The element gold has an electron affinity of 2.31 eV.

What is the electron affinity of mercury? It is zero or negative, since the atom doesn't bind an extra electron.

The electron affinity of the thallium atom is 0.32 eV.

Lead has an electron affinity of 0.36 eV.

Bismuth's electron affinity is 0.94 eV.

What is the electron affinity of astatine? It is 2.42 eV.

The electron affinity of radon is not positive, as its atom forms no stable anion.

The electron affinity of thorium is 0.61 eV.

Uranium's electron affinity is 0.31 eV.